Computed values

With r²SCAN, harmonic, at constant volume, we obtain for Y3InO6 [R-3] a harmonic vibrational heat capacity at 298 K calculated with r2SCAN of 201 J/(mol K).
When FeVMoO7 (P-1) is measured, the highest zone-centre phonon is 979 cm⁻¹ (powder, FT-Raman spectroscopy). With harmonic phonons in HSE06 (as a correction to r²SCAN's, with PBEsol+U's Born charges), we obtain for FeVMoO7 [P-1] a lattice vibrational entropy at 298 K from HSE06 harmonic phonons of 202 J/(mol K), a lattice heat capacity at 298 K from HSE06 harmonic phonons of 182 J/(mol K), a HSE06 ratio of the top to the bottom of the first phonon gap (1 if gapless) of 1.04, a HSE06 hybrid-functional frequency of the top Gamma-point mode excluding the LO shift of 1042 cm^-1, a HSE06 imaginary soft-mode frequency (most negative value, 0 if none) of 0 cm^-1 and a HSE06 frequency of the softest zone-centre optic mode (negative when imaginary) of 58 cm^-1.